At the PBEsol+DMFT level, Nb2MoCo [P4/mmm, #123] shows an electronic heat capacity coefficient γ of 14.452 mJ/(mol K²).
At the DFT-r2SCAN level, NaEuPt2P2 [P63/mmc] shows an energy above hull of 64 meV/atom, a cohesive energy of 4.53 eV/atom, a states at Fermi level of 0.79 per eV per atom, an unenhanced Sommerfeld coefficient of 11.22 mJ/(mol K²), a density of 8.54 g/cm³ and a formation energy with spin-orbit coupling of -0.949 eV/atom.
According to DFT-r2SCAN, MgIrPd2B [P4/mmm, #123] has an energy above hull of 97 meV/atom, a cohesive energy of 5.08 eV/atom, a states at Fermi level of 0.10 per eV per atom, an unenhanced Sommerfeld coefficient of 1.10 mJ/(mol K²), a density of 10.39 g/cm³ and a formation energy with spin-orbit coupling of -0.425 eV/atom.
At the r²SCAN+U level, Fe2ZrO5 [Cmcm, #63] shows a vibrational entropy (50 K) of 7.2 J/(mol K), a vibrational entropy (100 K) of 31.2 J/(mol K), a vibrational entropy (200 K) of 93.6 J/(mol K), a vibrational entropy (298 K) of 148.8 J/(mol K), a vibrational entropy (600 K) of 268.8 J/(mol K) and a vibrational entropy (1000 K) of 366.4 J/(mol K).
According to DFT-r2SCAN, ordered Zr0.8Ti0.2In [P4/mmm, #123] has an energy above hull of 13 meV/atom, a cohesive energy of 4.34 eV/atom, a states at Fermi level of 0.54 per eV per atom, an unenhanced Sommerfeld coefficient of 2.54 mJ/(mol K²) and a density of 7.64 g/cm³.
At the DFT-r2SCAN level, ordered Ba0.5Sr0.5Ga2 [Immm, #71] shows an energy above hull of 9 meV/atom, a cohesive energy of 3.11 eV/atom, a states at Fermi level of 0.42 per eV per atom, an unenhanced Sommerfeld coefficient of 2.97 mJ/(mol K²) and a density of 5.10 g/cm³.
At the PBEsol+DMFT level, CaPdCuGa2 [I-4m2, #119] shows an electronic heat capacity coefficient γ of 5.020 mJ/(mol K²).
According to PBEsol+DMFT, C15 ZrMn2 [Fd-3m] has an electronic heat capacity coefficient γ of 28.737 mJ/(mol K²).
According to DFT-PBEsol, YAlO3 [P21/m] has a lowest optical phonon at the zone centre (negative if imaginary) of 91.23 cm⁻¹, a mean electronic relative permittivity of 3.359, a mean linear thermal expansion coefficient at 300 K of 3.913 10⁻⁶/K, a mean Grüneisen parameter at 300 K of 0.735, a heat capacity at constant pressure at 300 K of 91.25 J/(mol K) and an entropy at 298.15 K of 82.65 J/(mol K). Experimentally, YAlO3 (Pnma) has a heat capacity of 91.3 J/(mol K) (298 K, quoted from Aggarwal et al.). Experimentally, YAlO3 (orthorhombic distorted perovskite (Pbnm), Pnma) has an electronic permittivity of 3.677 (single crystal, along a, 300 K, spectroscopic ellipsometry). Experimentally, YAlO3 (perovskite, Pnma) has a linear thermal expansion coefficient of 9 10⁻⁶/K (single crystal).
According to DFT-r2SCAN, Heusler Fe2TiGe has an isochoric heat capacity (50 K) of 7.6 J/(mol K), an isochoric heat capacity (100 K) of 39.2 J/(mol K), an isochoric heat capacity (200 K) of 76.0 J/(mol K), an isochoric heat capacity (298 K) of 88.0 J/(mol K), an isochoric heat capacity (600 K) of 96.8 J/(mol K) and an isochoric heat capacity (1000 K) of 98.8 J/(mol K).
At the DFT-r2SCAN level, La3Co2Ge2 [Immm, #71] shows an energy above hull of 131 meV/atom, a cohesive energy of 4.67 eV/atom, a states at Fermi level of 0.67 per eV per atom, an unenhanced Sommerfeld coefficient of 11.06 mJ/(mol K²) and a density of 6.77 g/cm³.
At the DFT-r2SCAN level, Sr2Zn3Al5 [P-4m2, #115] shows an energy above hull of 42 meV/atom, a cohesive energy of 2.88 eV/atom, a states at Fermi level of 0.33 per eV per atom, an unenhanced Sommerfeld coefficient of 7.8 mJ/(mol K²) and a density of 4.00 g/cm³.